Computed values

formula, symmetry, system, method, remark, result, experiment
rubidium iridium telluride (RbIrTe2), P-3m1, -, HLE17, -, electron band mass 0.35 m_e, -
intermetallic Ni2AuGa2, P4/mbm, -, DFT-r2SCAN, -, reflectance (λ = 450 nm) 48 %; reflectance (λ = 550 nm) 54 %; reflectance (λ = 633 nm) 49 %; reflectance (λ = 650 nm) 48 %, -
strontium yttrium iridium oxide (SrYIrO6), P-31c, -, DFT-r2SCAN, -, mean combined spin moment of each Ir atom and the polarization it induces 1.98 μ_B, -
intermetallic LiMgPtSn, F-43m, -, DFT-r2SCAN, -, theoretical band gap 0.0 eV, -
orthorhombic rubidium ferrite, -, -, DFT-HSE06, -, max abs(m) in Fe atomic spheres 3.73 μ_B, "ordered moment = 3.925 μB (for Fe, neutron powder diffraction)"
Sr2NBr (10-14) (R-3m)/SrAgP (0001) (P63/mmc) stack, -, -, r2SCAN+rVV10, -, W_sep 0.703 J m-2; shortest nearest-neighbor distance across the interface 2.50 Å; interfacial dipole 0.573 eV, -
intermetallic Sc4AuZn3, P4/mmm, -, DFT-r2SCAN, -, "near-Fermi-level density of states (DOS, window half-width ≈ 0.2 eV) 0.583 states/eV per atom", -
MgBa2C6O6N6, R-3, -, DFT-r2SCAN, -, ε_∞ 3.31; ε_ionic 4.79; refractive index 1.82; birefringence Δn 0.306; below-gap reflectance 0.084; electronic contribution to the polarizability 24.8 Å³ per formula unit, -
Hf/GaSb (110) stack, -, -, r2SCAN with HSE06 band edges, this method failed a lab check: a barrier's change between two contacts on one III–V crystal; this method failed a lab check: a barrier's change between two nitrides or other such compounds on Si or Ge, electron barrier height 0.269 eV; hole barrier height 0.268 eV, -
intermetallic BaHgSn, P63/mmc, -, r2SCAN+SOC, "The undoped crystal's own electrons and holes change the coefficient by 10 μV/K or more up to 10²⁰ per cm³ at 300 K, up to 10²⁰ at 600 K and up to 10²⁰ at 900 K, and the second set's often at heavier doping and lower temperature too. Those values, of which some even have their sign reversed, hang on the overlap, and on giving electrons and holes the same relaxation time. r2SCAN can close a real gap", S_undoped(300 K) 0 μV K⁻¹; S_undoped(600 K) -19 μV K⁻¹; S_undoped(900 K) -36 μV K⁻¹, -
magnesium gold germanide (Mg6Au5Ge), Cmmm, -, DFT-r2SCAN, -, ε_2^inter(3 eV) 3.1; ε_2^inter(5 eV) 3.6, -
AuBiO2, P63/mmc, -, MACE-MPA-0 (machine-learned potential), -, bulk modulus 80 GPa, -
YAlO3, Cmcm, -, DFT-r2SCAN, -, E_hull 76 meV/atom; cohesive energy 6.81 eV/atom; density ρ 4.25 g/cc, "YAlO3 (Pnma): density = 5.37 g/cm³ (298 K, Ce-activated)"
aluminum tantalum niobium selenide (Al2TaNbSe8), Immm, -, HISS+SOC, -, theoretical band gap 0.0 eV, -
CaP3O9, C2221, -, DFT-r2SCAN, -, mean atomic volume 13 A^3/atom, -
bismuth titanium ruthenium oxide (BiTiRuO6), P312, -, DFT-r2SCAN, -, Bi RMS displacement per axis at 298 K 0.089 Å; Ti RMS displacement per axis at 298 K 0.080 Å; Ru RMS displacement per axis at 298 K 0.065 Å; O RMS displacement per axis at 298 K 0.086 Å, -
intermetallic VRh3, Pm-3m, "tantalum substitutional on vanadium (Ta_V), 1-in-8 replacement", AM05, doubtful: it includes the strain energy of another functional's geometry, energy of substitution -0.8 eV, -
Li5GaO4, Pmmn, -, DFT-r2SCAN, -, mean atomic volume 10 A^3/atom, Li5GaO4 (Pbca): volume = 9.60 Å³/atom (diffraction)
ZrFeAl, Imma, -, DFT-r2SCAN, -, d_NN(Fe–Al) 2.57 Å; d_NN(Fe–Fe) 2.57 Å; d_NN(Zr–Fe) 2.96 Å, -
intermetallic Ca2Ir2Al, C2/c, -, DFT-r2SCAN, -, (ρλ)_max (worst transport axis) 29.9 ×10⁻¹⁶ Ω m², -
ScAsRu2O6, C2/m, -, MACE-MPA-0 (machine-learned potential), without LO-TO splitting, highest Γ-point phonon frequency 979 1/cm, -
KTe, Pbam, on the lattice of RbTe, DFT-r2SCAN, -, theoretical minimum direct energy gap 1.071 eV, -
amorphous Ge43Se40S17, -, -, r2SCAN+rVV10, a learned potential made the glass, density ρ 4.22 g/cc, -
Au3InSn, P21/m, -, DFT-r2SCAN, -, L* 88; a* coordinate in CIELAB color space 0.00; yellowness (b*) 4; C* (CIELAB color) 4, -
intermetallic Tb2Pd2In, P4/mbm, -, DFT-r2SCAN, -, "Tb 5d PDOS per atom integrated over occupied states 2.0; terbium 5d band centre (filled states only, Fermi level at zero) -2.46 eV; Pd 4d PDOS per atom integrated over occupied states 9.3; palladium 4d band centre (filled states only, Fermi level at zero) -3.43 eV; In 5s PDOS per atom integrated over occupied states 1.2; indium 5s band centre (filled states only, Fermi level at zero) -5.66 eV", -
potassium cerium dysprosium sulfide (K3CeDy3S8), R-3m, -, r2SCAN+rVV10, -, valence-band separation E_v1 − E_v2 0.00 eV, -
calcium nickel rhodium antimonide (Ca2Ni3RhSb4), P-4m2, -, DFT-r2SCAN, -, reflectance (λ = 450 nm) 38 %; reflectance (λ = 550 nm) 42 %; reflectance (λ = 633 nm) 51 %; reflectance (λ = 650 nm) 52 %, -
Cu2Ca3Ge2P4, P-3m1, -, r2SCAN+rVV10, -, ε_2^inter(0.5 eV) 1.5; ε_2^inter(0.75 eV) 0.73; ε_2^inter(1 eV) 1.0; ε_2^inter(1.25 eV) 1.5; ε_2^inter(1.5 eV) 1.8; ε_2^inter(2 eV) 5.2, -
Ibam Na3AgO2(001) on Pnma CaTiO3(010), -, -, r2SCAN+rVV10, -, W_sep 1.68 J m-2; shortest nearest-neighbor distance across the interface 2.07 Å; interfacial dipole -4.25 eV, -
WRu5, Amm2, -, DFT-r2SCAN, -, EFG V_zz (W) 5.32 ×10²¹ V/m²; W quadrupolar asymmetry parameter η_Q 0.49, -
Ti6PtSb2, P-62m, -, DFT-r2SCAN, -, energy width ΔE of the hyperbolic window 0.00 eV; mean imaginary dielectric constant ε₂ due to interband transitions at wavelengths of 800 to 2500 nm 39, -
La2C2Se, C2/c, -, DFT-r2SCAN, -, elastic constant C46 -20.6 GPa, -